Computed values

Im-3 IrAs3 (100) deposited on P4/nmm LaCuOSe (100) by r2SCAN+rVV10 with HSE06 band edges → valence band offset of the film with respect to the substrate 0.96 eV, conduction band offset of the film with respect to the substrate -0.94 eV
TcAg3Br2F6 (C2/m, no. 12) by r2SCAN → mean-field estimate of the ordering temperature 105 K, Curie–Weiss temperature 105 K, energy width of the spin-wave spectrum 49 meV
HgGeAsBr (P3m1) by r2SCAN+rVV10 shifted to the HSE06 gap → computed energy difference ΔE (absorption onset minus band gap) 0.29 eV, photon energy at which the direct absorption coefficient reaches 10 μm⁻¹ 2.39 eV, absorption coefficient at 589 nm from direct transitions 1.2 per μm, limiting efficiency of a 0.5-micrometre-thick solar cell based on the direct absorption spectrum 16.9 %
Pmn21 Cu2MgSiSe4 (010) deposited on I4/mmm Ca4As2O (101) by r2SCAN+rVV10 with HSE06 band edges → valence band offset of the film with respect to the substrate -0.74 eV, conduction band offset of the film with respect to the substrate -0.48 eV
Pd5MgSrP2 (P4/mmm, no. 123) by r2SCAN → C11 182 GPa, C12 76.6 GPa, C13 112 GPa, C33 184 GPa, C44 79.9 GPa, C66 45.8 GPa
PdNb2Si2 (C2/m, no. 12) by r2SCAN → nearest-neighbour spacing d(Si–Si) 2.33 Å, NN Pd–Si separation 2.35 Å, NN Nb–Si separation 2.62 Å
HfYSi (P4/nmm, no. 129) by r2SCAN → imaginary part of the interband dielectric function at 3 eV 12, imaginary part of the interband dielectric function at 5 eV 6.4
RbH3FPO4 (Pna21, no. 33) by r2SCAN → phonon cut-off frequency ν_max 2930 cm⁻¹, highest LO phonon frequency at Γ 2883 cm⁻¹, average phonon frequency 744 cm⁻¹, θ_D (from mean phonon frequency) 1427 K, widest gap in the phonon density of states 992 cm⁻¹, ZPVE 138.4 meV/atom
Pnma GeSe (100) on a R-3m Ba2NF (10-11) substrate by r2SCAN+rVV10 → work of separation 0.45 J/m2, minimum atom–atom distance between film and substrate 3.10 Å, interface dipole Δ 1.77 eV
ReTaHf (Imma, no. 74), (001) slab by r2SCAN → surface energy γ 3.21 J/m2
SnRhTm (P-62m, no. 189) by r2SCAN → V_zz at the Sn nucleus -9.35 ×10²¹ V/m², η_Q(Sn) 0.87
Sn2MgCaP4 (I-4, no. 82) by PET-MAD-S 1.6+D3(BJ) (machine-learned potential) → atomic volume 26.5 Å³ per atom
InB4P3As2 (R3m), at 1.5 GPa by r2SCAN → density 4.473 g/cm3, average nearest-neighbor distance 2.039 Å, mean bond length between the B site and its 4 nearest neighbours 1.989 Å
AgNiO5As (P-1, no. 2) by r2SCAN+U → NN As–O separation 1.67 Å, NN Ni–O separation 1.89 Å, NN Ag–O separation 2.09 Å
Zn2Ir2La (I4/mmm, no. 139) by PBEsol → atomic volume 18.1 Å³ per atom
PdPtAuB (R3m) by r2SCAN → atomic volume 14.4 Å³ per atom
CaPtP2O8 (P-3, no. 147) by r2SCAN → electron effective mass m* 7.80 m_0
HgC12N6H8Cl2 (P-1, no. 2) by r2SCAN+rVV10 → V_zz at the Cl nucleus 18.1 ×10²¹ V/m², η_Q(Cl) 0.09, magnitude of the Cl quadrupole coupling constant 35.7 MHz, highest ν_NQR(Cl) 17.9 MHz
LaOs2 (P63/mmc) by r2SCAN → free-carrier plasma frequency 3.62 eV, root mean square (RMS) electron velocity on the Fermi surface 3.11 ×10⁵ m/s, ρλ 12.9 ×10⁻¹⁶ Ω m², plasma frequency along the direction where it is lowest 3.15 eV, largest intraband plasma frequency 3.84 eV, resistivity–mean free path product along the best axis 12.1 ×10⁻¹⁶ Ω m²
Bi25VO40 (C2), O vacancy, site 4c at 0.14 0.89 0.99, in the growth that favours it most by r2SCAN with HSE06 band edges (remark: further charges may be stable) → formation energy E_f of the defect with charge +2 for a Fermi level at the top of the valence band -3.91 eV, formation energy E_f of the defect with charge 0 for a Fermi level at the top of the valence band 1.32 eV
UHBr2 (P63/mmc, no. 194) by r2SCAN+rVV10 → density 6.91 g/cm3
Rb2SbSeCl5 (I4mm, no. 107), +1.12% shear strain between [110] and [001] by LDA → strain energy per atom -0.384 meV/atom, shear stress τ 0.076 GPa
WGe2 (I4/mmm, no. 139) by r2SCAN (remark: without LO-TO splitting) → highest-frequency Γ mode without LO–TO splitting 270 cm⁻¹
westerveldite (FeAs) by r2SCAN → centroid of the Fe-projected phonon DOS 213 cm⁻¹, centroid of the As-projected phonon DOS 189 cm⁻¹
Cd2Ag3PO6 (C2/m, no. 12) by r2SCAN (remark: doubtful) → hole eff. mass (directional harmonic avg.) 1.573 m_0
Ga2MgSr8 (C2/m, no. 12) by r2SCAN → total magnetic moment per atom 0.00 μB per atom
GaMg5Sc6 (Cmmm, no. 65) by r2SCAN (remark: metallic, and in good metals electrons carry most of the heat) → bulk-to-shear modulus ratio 1.75, v_l 5.87 km/s, transverse speed of sound 3.35 km/s, mean sound speed 3.72 km/s, Debye temperature θ_D 393 K, κ_ph,min 0.88 W/(m·K)
Zn6Ba5 (Cmmm, no. 65) by r2SCAN → C11 39.6 GPa, C12 18.5 GPa, C13 18.3 GPa, C22 21.9 GPa, C23 19.0 GPa, C33 35.1 GPa
KGd2CuS4 (Cmcm), at 600 K by r2SCAN → cubic force at classical thermal amplitudes (% of harmonic) 29, four-phonon scattering as a percentage of all scattering of heat-carrying phonons 21, percentage contribution of tunneling to thermal conductivity 14
GaY2Si2 (P4/mbm, no. 127) by r2SCAN → bare intraband plasma frequency ħω_p 3.94 eV, lowest principal unscreened plasma frequency 3.66 eV, lowest volume plasmon energy E_p 14.95 eV, fraction of incident sunlight absorbed by an opaque specimen 44 %, luminous transmittance T_lum for a 10 nm thin film 17 %, width of the photon-energy range with hyperbolic dispersion 0.00 eV
TiAl3-type Pt3V, +1% biaxial strain in the (100) plane by HSE06 → total magnetic moment per atom 0.31 μB per atom; vs measured: unstrained Pt3V (I4/mmm): saturation moment per atom = 0.025 μB (4.2 K, high-field magnetization to 150 kOe)
SiH on MgAl2S4 by HSE06 with r2SCAN's spin-orbit shift → computed energy gap of the bottom layer 3.02 eV, computed energy gap of the top layer 2.91 eV